Computed values

1. Cs2NaBi3 intermetallic (P63/mmc, no. 194): DFT (PBE) calculated band-gap energy 0.00 eV
2. α-germanium monoselenide: HSE06 with spin-orbit coupling calculated band-gap energy 0.20 eV [expt.: band gap 1.14 eV (orthorhombic, single crystal)]
3. Mg2Pt2Sn (P3m1): r2SCAN meta-GGA calculated band-gap energy 0.00 eV
4. B1 rubidium hydride: PBE+SOC calculated band-gap energy 2.90 eV [expt.: optical gap 4.91 eV (at an unstated temperature, by optical transmission)]
5. Hg2UO4 (mercury uranium oxide) (R-3m, no. 166): HSE06 hybrid DFT calculated band-gap energy 2.60 eV
6. rock-salt potassium fluoride: DD-RSH-CAM calculated band-gap energy 12.71 eV [expt.: band gap 10.8 eV]
7. tetragonal CsAuCl3 perovskite (I4/mmm, no. 139): rev-vdW-DF2 calculated band-gap energy 0.50 eV
8. SrZnF4 (strontium zinc fluoride) (I41/a, no. 88): r2SCAN meta-GGA calculated band-gap energy 5.89 eV
9. SiAsCl (Pnnm): HSE06 hybrid DFT calculated band-gap energy 3.01 eV
10. ScInYN3 (P3m1): HSE06 hybrid DFT calculated band-gap energy 2.24 eV
11. LiSbO3 (Pnna): DFT (PBE) calculated band-gap energy 2.18 eV
12. cubic gallium(III) antimonide, -3% [001] uniaxial strain, lateral dimensions fixed: LAK calculated band-gap energy 0.28 eV [expt.: unstrained GaSb (sphalerite, F-43m): band gap 0.68 eV (298 K)]